Computed values

## fct PtFe
DFT (LDA) results
spin moment of iron: 2.68 μ_B
spin moment of platinum: 0.00 μ_B
experiment: ordered moment 2.8 μB (for Fe, by neutron diffraction, on a bulk sample)

## B1 FeO
RPBE results
spin moment of iron: 3.38 μ_B
experiment: ordered moment 4.03 μB (for Fe, for the composition Fe₀.₉₉O, at 8 K, by neutron diffraction, on a powder)

## Fe2LuO4 (R-3m)
rev-vdW-DF2 results
spin moment of iron: 3.33 μ_B

## siderite (FeCO3) (R-3c)
AM05 results
spin moment of iron: 3.39 μ_B
experiment: ordered moment 5 μB (calcite type, for Fe, neutron diffraction)